Calculated properties

Q: What does r²SCAN give for trigonal Sn2NiInPd (P3m1, #156)?
A: The mean atomic volume is 19.5 Å^3/atom.

Q: What does r²SCAN give for trigonal ordered Ba0.5Ca0.5MgSn (P-3m1, #164)?
A: The mean atomic volume is 30.3 Å^3/atom.

Task: estimate the HSE result for K2NaLiZn2Se4 (C222).
Answer: mean atomic volume 25.0 Å^3/atom

Task: estimate the r2SCAN+rVV10 result for trigonal W2SnSe6 (P312, #149).
Answer: mean atomic volume 23.0 Å^3/atom

Task: estimate the SevenNet-0 (machine-learned potential) result for rhombohedral Cd2Pb3Se5 (R-3m, #166) (under uniaxial strain of +2% in the [11-20] direction).
Answer: mean atomic volume 27.5 Å^3/atom

Q: What does HSE give for trigonal AlZnAu2Mg (P3m1, #156)?
A: The mean atomic volume is 18.3 Å^3/atom.

Q: What does r²SCAN give for Ba2Zn5O7 (Cmc21)?
A: The mean atomic volume is 14.3 Å^3/atom.

Task: estimate the r²SCAN result for monoclinic Cr2Tb2C3 (C2/m, #12).
Answer: mean atomic volume 13.6 Å^3/atom

Task: estimate the GGA-PBEsol result for okayamalite (Ca2B2SiO7) (under uniaxial strain of +1% in the [100] direction).
Answer: mean atomic volume 10.1 Å^3/atom
When unstrained Ca2B2SiO7 (P-421m) is measured, the volume is 10.19 Å³/atom (diffraction).

Q: What does r²SCAN give for tetragonal Sr4SbBiO (I4mm, #107)?
A: The mean atomic volume is 31.4 Å^3/atom.

Q: What does r2SCAN+rVV10 give for triclinic InCsSbTe (P-1, #2)?
A: The mean atomic volume is 41.1 Å^3/atom.

Q: What does r2SCAN+U give for Rb2K3PuO6 (C2/m)?
A: The mean atomic volume is 19.1 Å^3/atom.

Task: estimate the r2SCAN+rVV10 result for trigonal PbSrLi2Sb2 (P-3m1, #164).
Answer: mean atomic volume 26.4 Å^3/atom

Task: estimate the r²SCAN result for monoclinic Pb3S2Br2 (C2/m, #12).
Answer: mean atomic volume 33.3 Å^3/atom

Q: What does r²SCAN give for Ge5Si4C (Imm2) (+1% biaxial strain in the (001) plane)?
A: The mean atomic volume is 19.3 Å^3/atom.

Q: What does r2SCAN+rVV10 give for triclinic IrIn11Zn12Ag12Se36 (P1, #1)?
A: The mean atomic volume is 25.5 Å^3/atom.